Computed values

zinc-blende InSb (F-43m), -2% uniaxial strain along [001]; PBE (remark: without LO-TO splitting); highest optical phonon frequency at Γ: 168 1/cm [experiment: unstrained InSb (F-43m): highest zone-centre phonon = 179.5 cm⁻¹ (300 K, THz-TDS and far-FTIR reflectivity)]
antiperovskite K$_{3}$OI, P = 4 GPa; PBEsol (remark: without LO-TO splitting); highest optical phonon frequency at Γ: 293 1/cm
NaCs$_{2}$SbS$_{4}$ (I$\bar{4}$2m); r²SCAN+rVV10 (remark: without LO-TO splitting); highest optical phonon frequency at Γ: 367 1/cm
ZnLiI$_{7}$ (P1); r2SCAN (remark: without LO-TO splitting); highest optical phonon frequency at Γ: 220 1/cm